DFT results

Mo1 O8 Si1 Y2 [I-4, #82] | r²SCAN | energy above hull 0.0 meV/atom | cohesive energy 6.61 eV/atom | density 5.12 g/cm³
melt-quenched amorphous Ge0.6Bi0.34Si0.06O1.83 | r²SCAN+rVV10 (remark: a learned potential made the glass) | electronic dielectric constant 3.62 | static dielectric constant 13.2
Cl2 In1 Li1 [Ima2, #46] | r²SCAN+rVV10 | electron density of states mass 1.1 m_e | effective density of conduction states at 300 K 2.8e+19 per cm³ | distance to the next conduction band 1.38 eV | hole mass 0.89 m_e | hole density of states mass 1.8 m_e | effective density of valence states at 300 K 5.9e+19 per cm³
Ba4 Co4 Ge1 Si3 [I4mm, #107] | SevenNet-l3i5 (machine-learned potential) (remark: doubtful: it relaxed to a cell whose proportions differ from the given one's by over 8%) | volume 25 Å³/atom
C31H26N2O4S2 [P1, #1] | r²SCAN+rVV10 | calculated least direct gap 1.09 eV
Ba1 Fe4 Ho1 O7 [P1, #1] | r²SCAN+U | electrons per atom (filled shells, Ba 5p) 5.9 | band centre from the valence band top (filled shells, Ba 5p) -12.84 eV | electrons per atom (filled shells, Ho 5d) 1.2 | band centre from the valence band top (filled shells, Ho 5d) -4.52 eV | electrons per atom (filled shells, Fe 3d) 6.1 | band centre from the valence band top (filled shells, Fe 3d) -4.44 eV
Al3 As3 In1 P1 [Pmm2, #25], P = 2 GPa | r²SCAN+D3(BJ)-ATM | calculated band gap 1.5 eV
Na6(PO4)2·H2O [C2/c, #15] | r²SCAN (remark: without LO-TO splitting) | highest zone-center phonon frequency 3241 cm-1
Fe3 Ir1 Y2 [P63/mmc, #194] | r²SCAN | interband ε2 (3 eV) 15 | interband ε2 (5 eV) 6.4
CHN5O3 [Cc, #9], uniaxial strain ∥ [001]: -0.8% | HSE06+D3 | lattice constant a 8.023 Å | lattice constant b 9.173 Å | lattice constant c 6.264 Å | density 1.918 g/cm³ | mean distance to the nearest neighbour 1.221 Å | shortest distance from O to its first shell of neighbours 1.013 Å; vs measured: CHN5O3 (Cc): a = 7.995, b = 9.14, c = 6.227 Å (single crystal, 173 K, single-crystal X-ray diffraction, on the paper's own axes)
Cl6 Na3 Pb1 [R-3, #148] | r²SCAN+rVV10 | nearest neighbours (Pb–Cl) 2.55 Å | nearest neighbours (Na–Cl) 2.67 Å
TmMg(110)/Ca2GeO4(010) | r²SCAN+rVV10 | shortest distance across 2.13 Å | interface dipole 2.29 eV
O6 Os2 Sr1 [P-31m, #162] | PBEsol+SOC | calculated band gap 0.0 eV
Al3 Au2 Hf2 Ir1 Ti1 [Amm2, #38] | r²SCAN | nearest neighbours (Au–Al) 2.56 Å | nearest neighbours (Ir–Al) 2.58 Å | nearest neighbours (Ti–Ir) 2.64 Å | nearest neighbours (Hf–Ir) 2.75 Å
Cs2AgNbS4 [Fddd], at 300 K | r²SCAN+rVV10 | cubic forces at classical thermal displacements percent of harmonic 20 | four phonon percent of heat carrying phonons scattering 24 | tunnelling percent of conductivity 22
CuGa2AsTe2 [I-4m2], Mg on Ga's site, in the growth that favours it most | r²SCAN+rVV10 with HSE06 band edges | formation energy with Fermi level at valence band top (charge 0) 0.79 eV | formation energy with Fermi level at valence band top (charge -1) 0.82 eV
Br8 Ca1 Fe2 [C2/m, #12] | r²SCAN+U+rVV10 | Neel temperature 30 K | mean field temperature 47 K | Curie Weiss temperature -60 K | magnon bandwidth 5.6 meV | fastest magnon speed 2.9 km/s | slowest magnon speed 1.7 km/s
S1 Se3 Sn3 [Cmcm, #63] | r²SCAN+rVV10 | interband ε2 (3 eV) 15 | interband ε2 (5 eV) 7.6
Cu2 Ge1 S2 Te1 [Imm2, #44] | r²SCAN | bulk modulus 71 GPa
Ga2 Mn1 Sc3 [Cmmm, #65] | r²SCAN | interband ε2 (3 eV) 14 | interband ε2 (5 eV) 8.7
Cr1 O7 P2 Zn1 [P-1, #2] | HSE06 | sizes of the largest moments within atomic spheres (Cr) 3.12 μB
rutile-type silicon(IV) oxide, temperature: 300, bands: hse06, carriers: electrons, doping: 19 | AMSET (r²SCAN's bands fitted to HSE06's, with spin-orbit coupling) | mobility of electrons at 300 K by AMSET 357 cm²/(V s) | mobility of electrons at 300 K by AMSET along the second-best axis 325 cm²/(V s) | share of polar phonons in the pure crystal's scattering of electrons at 300 K 59 % | rate at which polar phonons scatter electrons in the pure crystal at 300 K 6.5 per ps | mobility with 10¹⁹ electrons per cm³ at 300 K by AMSET 128 cm²/(V s) | conductivity with 10¹⁹ electrons per cm³ at 300 K by AMSET 204 S/cm; vs measured: SiO2 (amorphous): electron mobility 20 cm²/(V s) (300 K, lattice mobility)
CsYP2O7 [P21/c], (010) surface, ending in O over O, O and O | r²SCAN | filled surface states above valence top 0.72 eV | empty surface states below conduction bottom 0.74 eV | tensile surface stress averaged over directions 0.2 N/m
C3 Ge3 Sc2 W4 [C2/c, #15] | r²SCAN | resistivity times mean free path along worst axis 30.0 ×10⁻¹⁶ Ω m²
Ca1 Cu1 Sc1 Se3 [Cmcm, #63] | r²SCAN | electrons per atom (filled shells, Cu 3d) 9.7 | band centre from the valence band top (filled shells, Cu 3d) -2.30 eV | electrons per atom (filled shells, Sc 3d) 1.7 | electrons per atom (filled shells, Se 4p) 5.0 | band centre from the valence band top (filled shells, Se 4p) -3.16 eV
Cu2 Ga1 S2 Se1 [Cc, #9] | r²SCAN | shear modulus 28.8 GPa | Young's modulus 77.2 GPa | Poisson ratio 0.34 | density 4.91 g/cm³ | hydrostatic bulk modulus 81.0 GPa | universal anisotropy index 1.1
Mg5 Sc1 [Cmmm, #65] | r²SCAN | plasma frequency 5.19 eV | rms Fermi velocity 6.40 ×10⁵ m/s | resistivity times mean free path 12.3 ×10⁻¹⁶ Ω m² | lowest plasma frequency 4.77 eV | highest plasma frequency 5.71 eV | resistivity times mean free path along best axis 10.3 ×10⁻¹⁶ Ω m²
CaSb3 [C2/m] | r²SCAN+rVV10 | interband ε2 (0.5 eV) 10 | interband ε2 (0.75 eV) 12 | interband ε2 (1 eV) 10 | interband ε2 (1.25 eV) 17 | interband ε2 (1.5 eV) 21 | interband ε2 (2 eV) 27
Bi1 O4 Sc1 [Cmmm, #65], holes | HSE06 + spin-orbit coupling | highest power factor over relaxation time (300 K) 5.2 ×10¹⁰ W/(m K² s) | highest power factor over relaxation time (600 K) 14 ×10¹⁰ W/(m K² s) | highest power factor over relaxation time (900 K) 27 ×10¹⁰ W/(m K² s)
CaMg14Hf [P-6m2] | r²SCAN | quadrupole coupling size (Hf) 541 MHz | highest NQR line (Hf) 116 MHz
Al3 Ga3 La2 [Pm, #6] | r²SCAN | nearest neighbours (Al–Al) 2.71 Å | nearest neighbours (Ga–Al) 2.72 Å | nearest neighbours (La–Ga) 3.18 Å
Zn2TeS [P-4m2], at 300 K | r²SCAN | lattice thermal conductivity (a) 14 W/(m K) | lattice thermal conductivity (b) 14 W/(m K) | lattice thermal conductivity (c) 11 W/(m K)